First-principles data

According to evGW0 from r2SCAN, Li2MgBr4 [I-42m] has a minimum vertical QP gap in eigenvalue-only self-consistent GW with fixed W (evGW0) of 7.87 eV.

According to PBE0, MgO6P2 [C2/c, #15] has a net magnetic moment μ of 0.00 μB per atom.

At the r2SCAN level, KBH4 [P63mc] shows a cell volume per atom of 13.6 Å^3/atom. Experiment gives KBH4 (P42/nmc) a volume of 12.01 Å³/atom (diffraction).

At the r2SCAN+rVV10 level, Sn2TeI2 [R-3m] shows a net magnetic moment μ of 0.00 μB per atom.

At the LDA level, NaCl-type CdTe ((001)-plane biaxial strain: +1%, cell clamped out of plane) shows a calculated band gap of 0.00 eV. In experiments on unstrained CdTe (phase not stated), the band gap is 1.5 eV (bulk crystal).

At the r2SCAN level, NbBr4 [C2/m] shows a theoretical density of 4.43 g/cm³, an energy above the convex hull of competing phases of -11 meV/atom and a cohesive energy of 3.42 eV per atom. Experimentally, NbBr4 (phase not stated) has a density of 4.72 g/cm³.

According to r2SCAN, O6Tc2Ti [C2/m, #12] has a highest magnetic moment on any atom of 1.02 Bohr magnetons, a net magnetization of 0.00 T and an energy of the lowest non-ferromagnetic order relative to the ferromagnetic state of -140.6 meV per magnetic atom.

At the r2SCAN level, Ta2MoCN2 [Amm2] shows a wavenumber of the lowest-lying optical phonon at the Brillouin zone centre (negative if imaginary) of 177.3 cm-1, an electron-phonon mass enhancement parameter λ of 0.194 and an electron mean free path at 300 K of 17.60 nm.

According to PBE, AgTi2 [I4/mmm, #139] has an average DOS within approximately ±0.2 eV of the Fermi level of 0.731 states/eV per atom, a mean Fermi velocity ⟨vF⟩ of 3.194 10⁵ m/s, a Drude ħω_p (rms average over x, y and z) of 3.855 eV, an unscreened plasma energy in the basal plane of 3.557 eV, a Drude plasma frequency for light polarized along c of 4.391 eV and a ρ0λ averaged over transport directions of 13.81 10⁻¹⁶ Ω m².

According to PBE, O6WY2 [P21, #4] has a net magnetic moment μ of 0.00 μB per atom.

According to LDA, CuAu-ordered Ga0.5Al0.5As (remark: doubtful) has an average electron effective mass of 0.14 m₀.

According to HSE06, LuSbO3 [R-3] has a calculated band gap of 4.19 eV.

At the PBEsol level, CaCrMgO4 [Fmm2, #42] (remark: not the ground state) shows a theoretical density of 3.932 g/cm³, a mean nearest-neighbor separation of 1.928 Å, an a of 5.172 Å, a cell length b of 5.174 Å, a unit-cell edge length c of 11.39 Å and an average distance from the Cr site to its 6 nearest neighbors of 1.864 Å.

At the r2SCAN level, fluorite-type Al2Pt ((110) biaxial strain, ε = +1.6%) shows an average DOS within approximately ±0.2 eV of the Fermi level of 0.378 states/eV per atom, a mean Fermi velocity ⟨vF⟩ of 10.23 10⁵ m/s, a Drude ħω_p (rms average over x, y and z) of 8.104 eV, a ρ0λ averaged over transport directions of 8.245 10⁻¹⁶ Ω m², an elastic strain energy of 4.876 meV/atom and a mean in-plane stress (negative in compression) of 2.534 GPa.

According to PBE+D3(BJ), a sheet of ordered In0.5Ga0.5O (two monolayers stacked with a 180° twist, oxygen above oxygen) has an interlayer binding energy of the bilayer of 0.217 J m-2.

According to r2SCAN+rVV10, from the Fermi surface, B4NdOs4 [P42/n, #86] has an average plasma frequency ωp of 2.05 eV.